{"compound": "Ag1 Bi2 Ni1", "space_group": "P-3m1", "method": "HSEsol", "N(E) within ~0.4 eV of E_F [states/eV per atom]": 0.309}
{"compound": "Al1 Ga1 Mg4 Pd2", "space_group": "P-6", "method": "MS-B86bl", "remark": "doubtful: the k-mesh, or the interpolation on it, may be too coarse", "N(E) within ~0.4 eV of E_F [states/eV per atom]": 0.285}
{"compound": "AgMnTiS4", "space_group": "Imma", "system": "+3% biaxial strain in the (001) plane", "method": "r2SCAN+rVV10", "N(E) within ~0.4 eV of E_F [states/eV per atom]": 0.318, "maximum local spin moment [Bohr magnetons]": 3.812}
{"compound": "Cu3Au-type VIr3", "system": "Zr dopant on a vanadium site (Zr_{V}), Zr doping level: 25%", "method": "PBEsol", "N(E) within ~0.4 eV of E_F [states/eV per atom]": 0.568}
{"compound": "Ba5 C6 Y1", "space_group": "C2/m", "system": "-1.5% [010] uniaxial strain", "method": "PBEsol", "N(E) within ~0.4 eV of E_F [states/eV per atom]": 1.151, "strain energy per atom [meV per atom]": 0.522, "uniaxial stress σ (positive in tension) [GPa]": -0.405}
{"compound": "Hg1 Se6 Sn5", "space_group": "C2/m", "method": "HSE06", "N(E) within ~0.4 eV of E_F [states/eV per atom]": 0.116}
{"compound": "Hf3 S2 Se8 Ti2", "space_group": "C2/m", "method": "rVV10", "N(E) within ~0.4 eV of E_F [states/eV per atom]": 0.243}
{"compound": "L12 CrPt3", "experiment": "ordered moment = 2.22 μB (for Cr, 300 K, ordered alloy)", "method": "r2SCAN", "N(E) within ~0.4 eV of E_F [states/eV per atom]": 1.105, "spin polarization P close to the Fermi level [%]": 49.58, "maximum local spin moment [Bohr magnetons]": 3.140}
{"compound": "Co7 Ru5", "space_group": "P3m1", "method": "PBEsol", "N(E) within ~0.4 eV of E_F [states/eV per atom]": 1.073, "spin polarization P close to the Fermi level [%]": -19.47, "maximum local spin moment [Bohr magnetons]": 1.761}
{"compound": "Hg1 Pb1 Se6 Sn4", "space_group": "C2/m", "method": "r2SCAN", "N(E) within ~0.4 eV of E_F [states/eV per atom]": 0.229}
{"compound": "Ti4N2AsSb", "space_group": "P-6m2", "system": "Se substituting for N, 1 in 8", "method": "PBEsol", "N(E) within ~0.4 eV of E_F [states/eV per atom]": 0.533}
{"compound": "Al3 Ni1 Y1", "space_group": "Pnma", "method": "r2SCAN", "N(E) within ~0.4 eV of E_F [states/eV per atom]": 0.419}
{"compound": "ZrTaMo2S8", "space_group": "Pmm2", "system": "+2% biaxial strain in the (010) plane, other dimensions held", "method": "GFN1-xTB (tight binding)", "remark": "doubtful: it relaxed to a cell whose proportions differ from the given one's by over 8%", "N(E) within ~0.4 eV of E_F [states/eV per atom]": 0.625, "strain energy per atom [meV per atom]": 8.018, "mean in-plane stress σ_∥ (positive = tensile) [GPa]": 3.333}
{"compound": "Ba3 O9 Ru2 Zn1", "space_group": "P-3m1", "method": "PBEsol", "N(E) within ~0.4 eV of E_F [states/eV per atom]": 0.602}
{"compound": "Ce1 Ni9 Si2", "space_group": "I41/amd", "system": "neutral vacancy on the Ni sublattice (VNi) (12-fold site), 24-atom supercell", "method": "r2SCAN+rVV10", "N(E) within ~0.4 eV of E_F [states/eV per atom]": 1.120}
{"compound": "As3 Sb1 Te4 Y8", "space_group": "R-3m", "system": "neutral Sb-on-Y antisite (SbY) (next to 3 As and 3 Te), 32-atom supercell", "method": "r2SCAN+SOC", "N(E) within ~0.4 eV of E_F [states/eV per atom]": 0.356}
{"compound": "Al1 Ni4", "space_group": "C2/m", "method": "r2SCAN-L", "N(E) within ~0.4 eV of E_F [states/eV per atom]": 1.308}
{"compound": "As2 Ga6 In1 Sb5", "space_group": "R3m", "system": "(0001)-plane biaxial strain: +1.5%", "method": "PBEsol", "N(E) within ~0.4 eV of E_F [states/eV per atom]": 0.062, "strain energy per atom [meV per atom]": 4.289, "mean in-plane stress σ_∥ (positive = tensile) [GPa]": 1.692}
{"compound": "Rh2 W1", "space_group": "Cmcm", "method": "MS-PBEl", "N(E) within ~0.4 eV of E_F [states/eV per atom]": 0.696}
{"compound": "Ge1 Mn1 Zr1", "space_group": "Pnma", "method": "r2SCAN", "N(E) within ~0.4 eV of E_F [states/eV per atom]": 0.535, "spin polarization P close to the Fermi level [%]": -39.40, "maximum local spin moment [Bohr magnetons]": 3.214}
{"compound": "Ba1 Gd2 S3", "space_group": "C2/m", "method": "HSE06", "N(E) within ~0.4 eV of E_F [states/eV per atom]": 0.322, "maximum local spin moment [Bohr magnetons]": 7.130}
{"compound": "Rh3 Ru1", "space_group": "Pm-3m", "method": "PBEsol", "N(E) within ~0.4 eV of E_F [states/eV per atom]": 1.229, "shear modulus (VRH average) [GPa]": 193.0, "Hill Young's modulus E_H [GPa]": 479.5, "maximum zone-centre vibrational frequency of the computational cell [1/cm]": 224.3, "alloy formation energy referenced to the Fm-3m phases of rhodium and ruthenium [meV per atom]": 6.381, "VRH Poisson's ratio": 0.242}
{"compound": "VMoO5", "space_group": "P4/n", "experiment": "ordered moment = 0.41 μB (for V, 2 K, neutron powder diffraction)", "method": "r2SCAN", "N(E) within ~0.4 eV of E_F [states/eV per atom]": 0.032, "spin polarization P close to the Fermi level [%]": 55.40, "maximum local spin moment [Bohr magnetons]": 0.720}
{"compound": "Co4 Mo1 Ta1", "space_group": "C2/m", "system": "neutral Mo-on-Co antisite (MoCo) (site 1 of 3), 36-atom supercell", "method": "r2SCAN+rVV10", "N(E) within ~0.4 eV of E_F [states/eV per atom]": 1.073, "spin polarization P close to the Fermi level [%]": -16.82, "total magnetization of the cell [Bohr magnetons]": 41.48, "maximum local spin moment [Bohr magnetons]": 1.856}
{"compound": "Nb1 Pt1 Si1", "space_group": "Pnma", "method": "MGGAC", "N(E) within ~0.4 eV of E_F [states/eV per atom]": 0.522}
{"compound": "PtSn4", "space_group": "P3121", "method": "r2SCAN", "N(E) within ~0.4 eV of E_F [states/eV per atom]": 0.372, "shear modulus (VRH average) [GPa]": 29.31, "Hill Young's modulus E_H [GPa]": 77.48, "elastic stiffness c11 [GPa]": 110.7, "elastic stiffness c12 [GPa]": 58.20, "elastic stiffness c13 [GPa]": 50.98}
{"compound": "Al4 Cu1 Ir2 Pt1", "space_group": "C222", "method": "HISS", "N(E) within ~0.4 eV of E_F [states/eV per atom]": 0.238, "maximum zone-centre vibrational frequency of the computational cell [1/cm]": 489.2, "formation energy referenced to the Cmme phases of IrCuAl2 and IrPtAl2 [meV per atom]": -34.69}
{"compound": "Y5SnTe4", "space_group": "I4/m", "system": "neutral Y vacancy (next to 2 Sn and 4 Te), 30-atom cell", "method": "WC", "N(E) within ~0.4 eV of E_F [states/eV per atom]": 0.403}
{"compound": "V3Pd2", "space_group": "I4/mmm", "method": "BLYP", "N(E) within ~0.4 eV of E_F [states/eV per atom]": 0.915}
{"compound": "Zr2Ta4C5Si", "space_group": "Pm", "system": "neutral C vacancy (site 4 of 5), 24-atom cell", "method": "PBEsol", "N(E) within ~0.4 eV of E_F [states/eV per atom]": 0.349}
{"compound": "Ca2 Ge3 Ir4 Zn1", "space_group": "P-4m2", "system": "neutral vacancy on the Ir sublattice (VIr) (site 3 of 3), 30-atom supercell", "method": "PBEsol", "N(E) within ~0.4 eV of E_F [states/eV per atom]": 0.393}
{"compound": "LaCu2Hg2", "space_group": "Fmmm", "method": "HSE06", "N(E) within ~0.4 eV of E_F [states/eV per atom]": 0.512}